Computed values

compound	space group	system	theory	remark	result	measured
orthorhombic AuKO2	Cmcm	-	DFT-HSE06	-	static εr 6	-
cubic AlAgTl2F6	Fm-3m	-	DFT-r2SCAN	-	ρ 7.15 g/cm^3; decomposition energy (negative if stable) -19 meV atom⁻¹; E_coh 4.19 eV atom⁻¹	-
trigonal MgSbAsO6	P312	-	DFT-HSE06	-	calculated direct band gap 4.71 eV	-
orthorhombic SnRbBr3	Pnma	-	DFT-r2SCAN	-	shear modulus of elasticity 8 GPa; Young's modulus E 20 GPa	-
rhombohedral AlBNAs	R3m	-2% [0001] uniaxial strain	DFT-PBEsol	-	S-wave velocity of the polycrystalline material 4.919 km s⁻¹; θD from elastic constants 705.6 K	-
Ag3BiS3	P-1	-	DFT-r2SCAN	-	r2SCAN-calculated ε_inf 10.18	-
orthorhombic RbSiON	Pca21	-	DFT-HSE06	-	calculated band-gap energy 5.4 eV	-
cubic Rb2CsAs	Fm-3m	-	r2SCAN+rVV10	-	ρ 4.17 g/cm^3; decomposition energy (negative if stable) -9 meV atom⁻¹; E_coh 1.82 eV atom⁻¹	-
tetragonal ordered Sn0.5Ge0.25Si0.25	P-4m2	-	RPBE	-	calculated band-gap energy 0.0 eV	-
hexagonal close-packed Y	-	-	DFT-PBEsol	-	bulk modulus B 42 GPa	bulk modulus 40.7 GPa
β-cristobalite SiO2	I-42d	+2% strain along the [001] axis, no transverse cell relaxation	PET-OMAD-S+D3(BJ) (machine-learned potential)	-	total energy per atom referenced to zero strain 1.515 meV atom⁻¹; σ_uniaxial (tensile > 0) 1.681 GPa	-
Mg3ZnO4	I4/mmm	+1.2% biaxial strain in the (001) plane	DFT-PBEsol	-	bulk modulus B 155 GPa	-
alpha-MoFeO4	-	-	r2SCAN+U	-	ρ 4.62 g/cm^3; decomposition energy (negative if stable) 23 meV atom⁻¹	density 4.368 g/cm³ (β (MnMoO4 type, monoclinic), X-ray density)
hexagonal Al3W2Ta3	P63/mcm	-	DFT-PBE	-	ρ 12.42 g/cm^3; E_coh 6.55 eV atom⁻¹; N(EF) 0.77 per eV per atom	-
orthorhombic Co4Hf3Si4	Immm	-	DFT-PBE	-	net spin moment 0.0 Bohr magnetons per atom	-
c-BP	-	+1% [111] uniaxial strain	DFT-PBEsol	without LO-TO splitting	highest phonon wavenumber at q = 0 (without LO–TO splitting) 809 cm⁻¹	unstrained BP (zinc blende, F-43m): highest zone-centre phonon 794 cm⁻¹ (300 K, Raman scattering)
orthorhombic SnInCl3	Cmc21	-	r2SCAN+rVV10	-	net spin moment 0.0 Bohr magnetons per atom	-
hexagonal NiCsCl3	P63/mmc	-	r2SCAN+U	-	degree of spin polarisation of a current flowing in the best direction 0.0 %; largest altermagnetic band splitting 0.00 eV; average altermagnetic (AM) splitting of opposite-spin bands 0.000 eV; stabilization energy of the best altermagnetic state over the best non-altermagnetic state -0.3 meV per magnetic atom	-
Tl2NiSnTe4	I-42m	(100) surface, 4.2 Å film	DFT-PBEsol	doubtful	spin polarisation in the vicinity of the Fermi level -57.09 %	-
rhombohedral Al6Si4Sb	R-3c	-	DFT-r2SCAN	-	bandwidth of hyperbolic dispersion 0.00 eV; metric chroma (C*) 1; CIELAB L* 92; a* value 0.00; CIELAB b* 1; minimum plasma energy over polarizations 4.81 eV	-
cubic RuScSr2O6	Fm-3m	-	DFT-r2SCAN	-	ρ 5.44 g/cm^3; E_coh 5.86 eV atom⁻¹	-
monoclinic Mo2CuBr3Cl4	P21/m	-	DFT-r2SCAN	-	ρ 3.69 g/cm^3; decomposition energy (negative if stable) 34 meV atom⁻¹; E_coh 3.33 eV atom⁻¹	-
rhombohedral AlO3H3	R3c	-	r2SCAN+rVV10, from the elastic constants	-	vL (polycrystal) 7.08 km s⁻¹; polycrystalline transverse sound velocity 3.46 km s⁻¹; Debye temperature θD calculated from elastic constants 492 K	-
beta-In2Se3	R-3m	-	DFT-HSE06	-	calculated direct band gap 1.11 eV	smallest direct gap 1.16 eV (β, in the basal plane, 300 K, E perpendicular to c, absorption)
InGaS3	R3m	-	optB86b-vdW	-	cell volume per atom 22 Å3/atom	-
orthorhombic TiBi2O5	Cmc21	-	DFT-HSE06	-	calculated band-gap energy 3.9 eV	-
tetragonal BiB3O6	I-42d	-	DFT-r2SCAN	-	ρ 5.52 g/cm^3; decomposition energy (negative if stable) 64 meV atom⁻¹; E_coh 6.03 eV atom⁻¹	BiB3O6 (C2): density 4.9 g/cm³
rhombohedral VO	R3m	-	r2SCAN+U	-	ρ 5.42 g/cm^3; decomposition energy (negative if stable) 99 meV atom⁻¹	VO (Fm-3m): density 5.758 g/cm³
hexagonal TlY2P3	P-6m2	-	DFT-r2SCAN	-	electronic density of states near the Fermi level (within about 0.2 eV) 0.252 states/eV per atom	-
Mg in Al15Ga18In3N36	-	-	HSE06 with charge correction, and PBE+U band edges corrected to HSE06	-	energy level above the valence-band maximum (VBM) 0.4206 eV; photoluminescence (PL) transition energy 2.90 eV	-
LiIO2F2	Pnna	window: 120 400	DFT-r2SCAN	-	wavenumber of the most intense Raman band in the 120–400 cm⁻¹ region 397 cm⁻¹; Raman scattering efficiency of the strongest peak in the 120–400 cm⁻¹ range 56.1 10⁻⁹ per cm and steradian; combined scattering efficiency of all Raman peaks from 120 to 400 cm⁻¹ (longitudinal optical phonons omitted) 211.2 10⁻⁹ per cm and steradian; area of the most intense Raman band in the 120–400 cm⁻¹ range as a percentage of the full-spectrum area 5 %; highest Γ-point phonon frequency without LO–TO splitting 867 cm⁻¹	-
orthorhombic PbGeZrTiO6	Pmm2	in the SnPbZrTiO6 lattice	HSE03	-	calculated Eg (direct) 3.861 eV	-